Calculated properties

a-NbTiWZrOx (Nb:Ti:W:Zr = 38:28:18:16)
functional: r2SCAN+rVV10
remark: a learned potential made the glass
harmonic heat capacity (500 K): 0.549 J/(g K)
harmonic heat capacity (600 K): 0.570 J/(g K)

CsRbCd2P2 [P-3m1], (11-20) surface, 4.4 Å film
functional: HSE06
surface ionization energy: 2.5 eV

strontium ruthenium zinc boride SrRu2Zn2B [P4/mmm], (100)-oriented surface, terminated by RuZn2 over SrRuB and, on the other side, terminated by SrRuB over RuZn2
functional: r2SCAN
mean surface energy: 1.63 J/m²
mean tensile surface stress averaged over directions: 1.6 N/m

Th2CuAuAl6 intermetallic [P4mm]
functional: r2SCAN
states at the Fermi level: 0.40 per eV per atom

magnesium cadmium mercury selenide MgCd2HgSe4 [Amm2]
functional: PBEsol
lowest optical phonon at the zone centre (negative if imaginary): 23.30 cm⁻¹

Ag2RuO2F4 [C2/m], (001)-oriented surface, terminated by O over Ag
functional: r2SCAN+rVV10
outer atoms move out from slab middle (O): -0.29 Å

HfNi6Si6 [P6/mmm], (10-11) surface, 11.1 Å film
functional: SOGGA
density of states within about 0.2 eV of the Fermi level: 0.591 states/eV per atom

aragonite-type lead(II) carbonate
functional: r2SCAN
volume: 13 Å³/atom
measured: volume = 13.50 Å³/atom (diffraction)

tetragonal Nb4N3
functional: OFR2
remark: doubtful: it includes the strain energy of another functional's geometry
energy of formation: -1.2 eV/atom

Al3PAsSb [C222], neutral Sb vacancy (site 2 of 2), 72-atom cell, from the pure elements
functional: r2SCAN+rVV10
remark: doubtful: it includes the strain energy of another functional's geometry
defect formation energy: 2.5 eV

calcium titanium niobium nitride Ca3TiNb3N8 [R-3m]
functional: r2SCAN
resistivity times mean free path along worst axis: 31.5 ×10⁻¹⁶ Ω m²

strontium manganese platinum silicide Sr2MnPt4Si3 [P-4m2]
functional: r2SCAN
bulk modulus: 122 GPa

Ba2Au6GeSi [C2/m]
functional: r2SCAN
interband ε2 (3 eV): 8.3
interband ε2 (5 eV): 4.8

CuZn2GaS4 [I-42m], Cu vacancy
functional: r2SCAN with HSE06 band edges
transition level above valence band (0/-1): 0.11 eV
transition level below conduction band (0/-1): 2.52 eV

C24H24BN [I-42m]
functional: r2SCAN+rVV10
electrons per atom (filled shells, N 2p): 4.2
band centre from the valence band top (filled shells, N 2p): -8.56 eV

V3Mo3RhGa intermetallic [R-3], (2,2) superlattice
functional: r2SCAN
theoretical band gap: 0.0 eV